MnBr2 (P-3m1) was studied in r²SCAN+D3 (remark: D3 may have made this false), where its a equals 3.834 Å and its c lattice constant equals 6.257 Å. Measurements on it find a = 3.868 Å (CdI2 type). Within hybrid DFT (HSE06), gallium vanadate (I-4, no. 82) (at 4 GPa) (remark: doubtful: two programs disagree under PBEsol) is found to have an a of 4.697 Å. Within DFT (r2SCAN), a substitutional Te impurity at the In site in indium vanadate-V (1 in 4) is found to have an a of 4.784 Å, a b-axis lattice constant of 5.619 Å, a c lattice constant of 5.046 Å, a doped-site bond distance d_avg, averaged over the 6 nearest neighbours of 2.226 Å and a per-atom volume change ΔV/V0 of 2.786 %. Within DFT (r2SCAN), ordered Ba0.25Sr0.5Ca0.25Te (P2/m, no. 10) is found to have an a of 8.236 Å, a b-axis lattice constant of 4.755 Å and a c lattice constant of 8.243 Å. rutile CrO2 (P42/mnm) was studied in vdW-DF2, where its a equals 4.513 Å and its c lattice constant equals 2.978 Å. Experiment gives it a = 4.41 Å. Within DFT (r2SCAN), a substitutional B impurity at the C site (next to 3 Ta and 3 Zr) in WTa2Zr2C5 (C2/m, no. 12) (1 in 15) is found to have an a of 5.557 Å, a b-axis lattice constant of 3.209 Å, a c lattice constant of 13.23 Å, a doped-site bond distance d_avg, averaged over the 6 nearest neighbours of 2.309 Å and a per-atom volume change ΔV/V0 of 0.620 %. CsBi4Te6 (C2/m) was studied in vdW-DF-cx, where its a equals 51.653 Å, its b-axis lattice constant equals 4.382 Å, its c lattice constant equals 14.398 Å and its interaxial angle β equals 101.51 deg. In experiments on it, a = 51.92, b = 4.402, c = 14.512 Å (single crystal, 293 K, single-crystal X-ray diffraction, on the paper's own axes). Within DFT (r2SCAN), Al2ZrSi (I-4m2, no. 119) is found to have an a of 3.898 Å, a c lattice constant of 8.644 Å, a crystal density of 4.381 g/cm³ and a mean nearest-neighbour (NN) spacing of 2.756 Å.